* monoclinic SrLaMgTaO₆ (space group Pc, monoclinic), Ca-on-La substitution (CaLa): r2SCAN with HSE06 band edges transition level above valence band (0/-1) 0.97 eV, transition level below conduction band (0/-1) 4.83 eV
* hexagonal CdS (cadmium monosulfide) (space group P6₃mc, hexagonal), at 300 kelvin: r2SCAN+rVV10 frequency below which heat is carried in 100 nm grains (50%) 50 cm-1, frequency below which heat is carried in 100 nm grains (90%) 114 cm-1
* orthorhombic Nb₆Rh₅Ir (space group Immm, orthorhombic): r²SCAN interband ε2 (0.5 eV) 48, interband ε2 (0.75 eV) 29, interband ε2 (1 eV) 20, interband ε2 (1.25 eV) 16, interband ε2 (1.5 eV) 18, interband ε2 (2 eV) 34
* hexagonal GaTe (space group P63/mmc), Co substituting for Te, 1 in 16: rVV10 density of states within about 0.4 eV of the Fermi level 0.167 states/eV per atom, spin polarisation near the Fermi level -27.07 %, net spin moment of the cell 1.005 μB, largest spin moment on one atom 1.250 μB
* GeSi3 (space group R-3m): r2SCANh theoretical band gap 1.18 eV
* tetragonal Tl₅AtF₈ (space group I4̄, tetragonal): r²SCAN energy above hull 26 meV/atom, density 7.65 g/cm³, formation energy with spin-orbit coupling -1.773 eV/atom
* rhombohedral KGdS₂ (space group R3̄m, rhombohedral), N-on-S substitution (NS), 12.5% N-doped: HSE06 theoretical widest gap near the Fermi level 2.527 eV, theoretical gap between filled and empty levels 0.000 eV, net spin moment of the cell 27 μB, largest spin moment on one atom 6.863 μB; vs measured: KGdS2 (R-3m): band gap = 3.76 eV (doped, band edge in photoluminescence excitation)
* tetragonal Hf₄NiRh (space group I422, tetragonal): r²SCAN states at Fermi level with spin-orbit coupling 1.31 per eV per atom, cohesive energy with spin-orbit coupling 6.11 eV/atom
* monoclinic Na₄MgGe₂Se₆ (space group C2, monoclinic): r²SCAN elastic constant (C44) 16.7 GPa, elastic constant (C55) 21.1 GPa, elastic constant (C66) 19.3 GPa, elastic constant (C15) -0.6 GPa, elastic constant (C25) 2.8 GPa, elastic constant (C35) 0.0 GPa
* monoclinic Nb₂O₂F₃ (space group C2/c, monoclinic): r²SCAN mean linear thermal expansion (100 K) -0.2 ppm/K, mean linear thermal expansion (200 K) 1.8 ppm/K, mean linear thermal expansion (300 K) 3.1 ppm/K, mean linear thermal expansion (400 K) 3.8 ppm/K, mean linear thermal expansion (500 K) 4.1 ppm/K, mean linear thermal expansion (700 K) 4.5 ppm/K
* TlTiO(PO4) (space group Pna21): r²SCAN elastic constant (C11) 167 GPa, elastic constant (C12) 46.0 GPa, elastic constant (C13) 49.7 GPa, elastic constant (C22) 161 GPa, elastic constant (C23) 57.8 GPa, elastic constant (C33) 173 GPa
* monoclinic HgWO₄ (mercuric tungstate) (space group C2/c, monoclinic), (111) slab, O-terminated, with O and O beneath: r²SCAN surface energy 0.39 J/m2